Simulation summary

r2SCAN+SOC predicts that Cr₂ZrTe₄ (space group C2/m) has an orbital moments (spins along b, Zr) of -0.015 μB. r²SCAN gives Sr2AgAuO4 (space group C2/m) a distance to the next valence band of 0.24 eV. r2SCAN+rVV10 with HSE06 band edges gives interstitial Y in Y3Au3Bi4 (space group I-43d) (in the growth that favours it most) (remark: further charges may be stable) a formation energy with Fermi level in mid gap of 4.20 eV. HSE06 gives iron(II) thiocyanate (Fe(SCN)₂) (space group C2/m) a computed band gap of 2.92 eV. Experimentally, Fe(SCN)2 (C2/m) has a band gap of 3.2 eV (powder, diffuse reflectance). r2SCAN shifted to the HSE06 gap gives Li₃Mg₂RuO₆ (space group C2/m) an onset of direct absorption at 1 per μm of 3.00 eV, a computed onset above band gap of 0.17 eV, an onset of direct absorption at 10 per μm of 3.20 eV, a direct absorption at 589 nm of 0.00 per μm and an efficiency of an ideal solar cell 0.5 μm thick by direct absorption of 4.4 %. r2SCAN+rVV10 gives Au₂SnMoS₆ (space group P1) a volume of 22.2 Å³/atom. r2SCAN+rVV10 gives ZrSn₂Br₈ (space group C2/m) a volume of 32.5 Å³/atom. r²SCAN gives Y₂GaSi₂ (space group C2/m) a field gradient Vzz (Ga) of -3.39 ×10²¹ V/m², a field gradient's asymmetry (Ga) of 0.52, a quadrupole coupling size (Ga) of 14.0 MHz and a highest NQR line (Ga) of 7.31 MHz. HSE06 gives BaMgO₄ (space group C2) an electron effective mass of 1.01 m_e. PET-OMat-S (machine-learned potential) predicts that GdZn₂Al₂ (space group I4/mmm) has a lowest optical phonon at the zone centre (negative if imaginary) of 96.25 cm⁻¹. PBEsol gives Sc₇Ir₂Te₂ (space group Imm2) a magnetic moment of 0.00 μB/atom. HSE06+D3(BJ) predicts that C₄H₅N₃O₅ (space group P1̄) (under 3 GPa) has a computed band gap of 3.43 eV.